Q: What does DFT (r2SCAN) give for cubic Cu3Hf4O12Sr (space group Im-3)?
A: The formation enthalpy is -2.80 eV/atom.

Q: What does DFT (r2SCAN) give for Ca2AgFeO3Se (space group P4/nmm)?
A: The formation enthalpy is -2.05 eV/atom.

Task: estimate the DFT (r2SCAN) result for tetragonal SiVY (space group P4/nmm).
Answer: formation enthalpy -0.63 eV/atom

Task: estimate the DFT (PBEsol) result for hexagonal SbSc (space group P6_3/mmc).
Answer: formation enthalpy -0.97 eV/atom
Experimentally, SbSc (Fm-3m) has a formation enthalpy of -224 kJ/mol, or -1.161 eV/atom (298 K, direct synthesis calorimetry).

Task: estimate the r²SCAN+rVV10 result for tetragonal Cl7Cs2Pb2Rb (space group I4/mmm).
Answer: formation enthalpy -1.86 eV/atom

Q: What does DFT (r2SCAN) give for RuIr (space group Pmmn)?
A: The formation enthalpy is -0.03 eV/atom.

Task: estimate the r²SCAN+rVV10 result for Fr2AgAuCl6 (space group I4/mmm) (remark: doubtful: it includes the strain energy of another functional's geometry).
Answer: formation enthalpy -1.34 eV/atom

Task: estimate the PET-OMAD-S (machine-learned potential) result for rhombohedral PtRu6 (space group R-3m).
Answer: formation enthalpy 0.09 eV/atom

Task: estimate the r²SCAN+rVV10 result for BiGaF8 (space group C2/m).
Answer: formation enthalpy -2.34 eV/atom

Q: What does DFT (r2SCAN) give for orthorhombic BrCsI2K2 (space group Cmmm)?
A: The formation enthalpy is -1.88 eV/atom.

Q: What does DFT (r2SCAN) give for triclinic AuKO8S2 (space group P-1) (remark: doubtful: it includes the strain energy of another functional's geometry)?
A: The formation enthalpy is -1.36 eV/atom.

Task: estimate the DFT (r2SCAN) result for tetragonal MoSi3Tc4 (space group I4/mcm).
Answer: formation enthalpy -0.42 eV/atom